Simulation summary

- C13H19NO2 in Cc: r²SCAN+rVV10 E above hull 130 meV per atom, E_coh 4.64 eV per atom, ρ 1.31 g cm⁻³
- LaSc2Y2 in P4/mbm: r²SCAN E above hull 109 meV per atom, E_coh 3.94 eV per atom, ρ 4.34 g cm⁻³
- Br2HgMg in R-3m: r²SCAN+rVV10 E above hull 104 meV per atom, E_coh 2.56 eV per atom, ρ 5.00 g cm⁻³, E_form (SOC) -1.154 eV per atom
- HISeTl2 in P2_1/m: r²SCAN+rVV10 E above hull 14 meV per atom, E_coh 2.66 eV per atom, ρ 7.01 g cm⁻³, E_form (SOC) -0.365 eV per atom
- Na2BaCeBr8 in P2/m: r²SCAN+rVV10 E above hull 78 meV per atom, E_coh 3.62 eV per atom, ρ 3.80 g cm⁻³
- As2FeO8Sr in C2/m: r²SCAN+U E above hull 92 meV per atom, ρ 4.38 g cm⁻³
- C7H5Cl2NO in P-1: r²SCAN+rVV10 E above hull 400 meV per atom, E_coh 4.82 eV per atom, ρ 1.73 g cm⁻³
- Ca2TaMoO6 in P21/m: r²SCAN+U E above hull 0.0 meV per atom, ρ 6.14 g cm⁻³, E_form (SOC) -3.075 eV per atom
- Ce6O12Pa in R-3: r²SCAN+U (remark: One compound that might be among its lowest competing phases, Ce16O27 (from the Materials Project, space group P1, with 86 atoms in its primitive cell), went uncalculated, so the energy above the hull may be too low) E above hull 0.0 meV per atom
- ClH3Ni2O3 in R-3m: r²SCAN+U E above hull 0.0 meV per atom, ρ 3.59 g cm⁻³
- MnPd3O8 in R-3m: r²SCAN E above hull 45 meV per atom, E_coh 3.98 eV per atom, ρ 5.57 g cm⁻³
- CuF4Li in C2/m: r²SCAN E above hull 57 meV per atom, E_coh 3.63 eV per atom, ρ 3.80 g cm⁻³